First-principles data

1. GeSeTe in #156, sheet, 4-layer-thick film: LDA energy of cleavage 0.33 J/m^2
2. PbCPH<sub>6</sub>Br<sub>3</sub> in #6: r²SCAN+rVV10 average partial charge on lead by Bader partitioning 1.20 e, average partial charge on carbon by Bader partitioning -0.80 e, average partial charge on phosphorus by Bader partitioning 2.68 e, average partial charge on hydrogen by Bader partitioning -0.19 e, average partial charge on bromine by Bader partitioning -0.66 e
3. MgTiF6 in R-3: r²SCAN B<sub>0</sub> 17 GPa
4. Sr<sub>2</sub>(O<sub>2</sub>)F<sub>2</sub> in #12, electrons: HSE06+SOC maximum power factor divided by relaxation time at 300 K 16 ×10¹⁰ W/(m K² s), maximum power factor divided by relaxation time at 600 K 45 ×10¹⁰ W/(m K² s), maximum power factor divided by relaxation time at 900 K 70 ×10¹⁰ W/(m K² s)
5. LaOs<sub>3</sub>IrSb<sub>12</sub>(3-2-12) surface in #148: r²SCAN surface energy γ 1.26 J/m^2
6. NaHgPbAs in F-43m: HSE bandgap calculated with spin–orbit coupling (SOC) 0.00 eV
7. Zr4CoSe8 in C2/m: PET-OMat-S (machine-learned potential) (remark: without LO-TO splitting) highest-frequency Γ mode without LO–TO splitting 256 cm-1
8. Si<sub>3</sub>Ge(110) [diamond structure (100)]/WSe<sub>2</sub>(0001): r²SCAN+rVV10 work of separation 0.40 J/m^2, minimum interfacial distance 2.77 Å, interface dipole potential step ΔV 0.60 eV
9. RbReO4 in I41/a, (114) surface: r²SCAN+rVV10 surface energy γ 0.32 J/m^2
10. MgSnP<sub>2</sub>O<sub>8</sub> in #12, +1% (010) biaxial strain: GGA-PBEsol (remark: doubtful) m<sub>h</sub>* (harmonic average over directions) 1.992 m0
11. SrAcNpN<sub>4</sub> in #107: r²SCAN ΔE<sub>hull</sub> 78 meV per atom, E<sub>coh</sub> per atom 5.38 eV per atom, D<sub>calc</sub> 8.60 g/cm³, E<sub>form</sub> (SOC) -1.300 eV per atom
12. KCl (potassium chloride): vdW-DF3-opt2 V/N 30.1 Å^3/atom [experimental value: volume 31.08 Å³/atom (298 K, diffraction)]
13. GaSiCN in P3m1: r²SCAN D<sub>calc</sub> 4.77 g/cm³, E<sub>coh</sub> per atom 5.47 eV per atom
14. CsMgPuTe3 in Cmcm: r²SCAN+rVV10 m*<sub>DOS</sub> (electrons) 4.7 m0, conduction band effective density of states N<sub>c</sub> at 300 K 2.5e+20 per cm³, ΔE to next CB (same spin) 0.02 eV, energy offset to the CBM of the other spin channel 1.49 eV, effective mass of a hole (m*<sub>h</sub>) 0.71 m0, m*<sub>DOS</sub>,h 0.77 m0
15. Ga<sub>3</sub>BN<sub>2</sub>P<sub>2</sub>(11-20) surface in #156, 6.7 Å thick film: r²SCAN+SOC conduction band minimum below the vacuum level 3.93 eV
16. Bi<sub>6</sub>SeO<sub>12</sub> in #148, native Bi interstitial (Bi<sub>i</sub>): r²SCAN with HSE06 band edges (remark: further charges may be stable) emission bandwidth at 300 K for electron capture by a center of charge +2 0.50 eV
17. Y2MnSnO6 in R3, neutral Sn vacancy, 40-atom cell: MS0 net spin magnetisation per cell 16 μ_B, maximum site-projected spin moment 4.277 μ_B
18. SrAgPuCl<sub>6</sub> in #163: r²SCAN+U V<sub>zz</sub>(Ag) 1.23 ×10²¹ V/m², asymmetry parameter η of the Ag EFG tensor 0.60, V<sub>zz</sub>(Sr) 2.91 ×10²¹ V/m², asymmetry parameter η of the Sr EFG tensor 0.03, magnitude of e²qQ/h at the Sr site 21.5 MHz, maximum strontium nuclear quadrupole resonance (NQR) frequency 3.58 MHz
19. MgIn<sub>4</sub>SnS<sub>8</sub> in #160: r²SCAN phonon free energy F<sub>ph</sub>(50 K) 33 meV per atom, phonon free energy F<sub>ph</sub>(100 K) 29 meV per atom, phonon free energy F<sub>ph</sub>(200 K) 9 meV per atom, phonon free energy F<sub>ph</sub>(298 K) -20 meV per atom, phonon free energy F<sub>ph</sub>(600 K) -154 meV per atom, phonon free energy F<sub>ph</sub>(1000 K) -390 meV per atom
20. TiNbMo14 in Cmmm: MACE-MPA-0 (machine-learned potential) E<sub>f</sub> -0.06 eV per atom
21. amorphous hafnium aluminum oxide (Al/(Hf+Al) = 0.11): r²SCAN+rVV10 (remark: a learned potential made the glass) constant-volume specific heat (harmonic approximation, 100 K) 0.119 J/(g K), constant-volume specific heat (harmonic approximation, 150 K) 0.176 J/(g K), constant-volume specific heat (harmonic approximation, 200 K) 0.223 J/(g K), constant-volume specific heat (harmonic approximation, 250 K) 0.258 J/(g K), constant-volume specific heat (harmonic approximation, 300 K) 0.284 J/(g K), constant-volume specific heat (harmonic approximation, 400 K) 0.318 J/(g K)
22. CaAl<sub>4</sub>O<sub>7</sub> (calcium dialuminate) in #15, holes: r²SCAN+SOC (remark: The holes are so heavy that they may hop rather than move in bands, which the calculation assumes) thermoelectric power (TEP) at 300 K with doping of 1e+18 per cubic centimetre 754 μV K⁻¹, thermoelectric power (TEP) at 300 K with doping of 1e+19 per cubic centimetre 556 μV K⁻¹, thermoelectric power (TEP) at 300 K with doping of 1e+20 per cubic centimetre 359 μV K⁻¹, thermoelectric power (TEP) at 300 K with doping of 1e+21 per cubic centimetre 171 μV K⁻¹
23. SrHOI in #12, Rb substituting for Sr (RbSr), 1 out of 8: r²SCAN computed max. energy gap near E<sub>F</sub> 4.442 eV, computed energy gap between occupied and unoccupied states 0.000 eV
24. GeTa<sub>16</sub>Mo<sub>8</sub>Se<sub>47</sub> in #8: r²SCAN D<sub>calc</sub> 7.55 g/cm³, energy relative to competing phases 23 meV per atom, E<sub>coh</sub> per atom 4.94 eV per atom